{"compound": "CaTe2O5", "space_group": "Pbcn", "method": "r2SCAN+rVV10", "volume per atom [Å^3/atom]": 17, "observed": "CaTe2O5 (P21/c): volume 16.87 Å³/atom (293 K, diffraction)"}
{"compound": "rocksalt yttrium monoarsenide", "space_group": "Fm-3m, no. 225", "method": "SCAN", "volume per atom [Å^3/atom]": 25, "observed": "volume 24.21 Å³/atom (diffraction)"}
{"compound": "EuRe2B6", "space_group": "Immm", "method": "r2SCAN", "volume per atom [Å^3/atom]": 10}
{"compound": "SrRh5", "space_group": "P6/mmm, no. 191", "system": "no spin", "method": "r2SCAN", "volume per atom [Å^3/atom]": 17}
{"compound": "half-Heusler TaFeSb", "space_group": "F-43m, no. 216", "method": "PBEsol", "volume per atom [Å^3/atom]": 17}
{"compound": "thorium monotelluride", "space_group": "P-6m2, no. 187", "method": "r2SCAN+rVV10", "volume per atom [Å^3/atom]": 32, "observed": "ThTe (Pm-3m): volume 28.02 Å³/atom (diffraction)"}
{"compound": "RbKAu", "space_group": "Pnma, no. 62", "method": "r2SCAN", "volume per atom [Å^3/atom]": 41}
{"compound": "B2 PdCu", "space_group": "Pm-3m, no. 221", "system": "+2.4% biaxial strain in the (001) plane", "method": "SevenNet-0 (machine-learned potential)", "volume per atom [Å^3/atom]": 14, "observed": "unstrained PdCu (Pm-3m): volume 13.34 Å³/atom (diffraction)"}
{"compound": "TaNbCo4In2", "space_group": "R-3m, no. 166", "method": "r2SCAN", "volume per atom [Å^3/atom]": 14}
{"compound": "RbK4Cl5", "space_group": "Cmmm, no. 65", "method": "r2SCAN+rVV10", "volume per atom [Å^3/atom]": 35}
{"compound": "B2 ruthenium monoaluminide", "space_group": "Pm-3m, no. 221", "system": "-1.6% uniaxial strain along [110]", "method": "SevenNet-l3i5 (machine-learned potential)", "volume per atom [Å^3/atom]": 14, "observed": "unstrained RuAl (Pm-3m): volume 13.39 Å³/atom (diffraction)"}
{"compound": "Na2CuGaP2", "space_group": "Pmmn, no. 59", "method": "r2SCAN+rVV10", "volume per atom [Å^3/atom]": 19}
{"compound": "BaMg2SbAs", "space_group": "C2/m, no. 12", "method": "PBEsol", "volume per atom [Å^3/atom]": 29}
{"compound": "Na2TlAgF6", "space_group": "R3, no. 146", "method": "HSE06", "volume per atom [Å^3/atom]": 15}
{"compound": "zincblende cadmium(II) telluride", "space_group": "F-43m, no. 216", "method": "r2SCAN+D4", "volume per atom [Å^3/atom]": 35, "observed": "volume 34.01 Å³/atom (diffraction)"}
{"compound": "Pb2BrClF2", "space_group": "P4mm", "method": "r2SCAN", "volume per atom [Å^3/atom]": 22}
{"compound": "zincblende boron nitride", "system": "-1% biaxial strain in the (110) plane", "method": "PET-MAD-S 1.6 (machine-learned potential)", "volume per atom [Å^3/atom]": 6, "observed": "unstrained BN (F-43m): volume 5.91 Å³/atom (diffraction)"}
{"compound": "Mg2BeF6", "space_group": "P-31m", "method": "r2SCAN0", "volume per atom [Å^3/atom]": 9}
{"compound": "In4GeSiS4", "space_group": "P-3m1, no. 164", "method": "HSE06", "volume per atom [Å^3/atom]": 28}
{"compound": "AcCmTl2Po4", "space_group": "I-4m2, no. 119", "method": "r2SCAN", "volume per atom [Å^3/atom]": 40}
{"compound": "zinc-blende ZnS", "space_group": "F-43m", "system": "at 6 GPa", "method": "PET-OMAD-S (machine-learned potential)", "volume per atom [Å^3/atom]": 18, "observed": "ZnS (F-43m) at ambient pressure: volume 19.84 Å³/atom (diffraction)"}
{"compound": "Cs2CaSiO4", "space_group": "Cmc2_1, no. 36", "method": "r2SCAN", "volume per atom [Å^3/atom]": 21}
{"compound": "Ba2SeS", "space_group": "P4/mmm, no. 123", "method": "PBEsol", "volume per atom [Å^3/atom]": 34}
{"compound": "B1 yttrium monoselenide", "method": "PET-OMAD-S (machine-learned potential)", "volume per atom [Å^3/atom]": 23, "observed": "volume 23.19 Å³/atom (diffraction)"}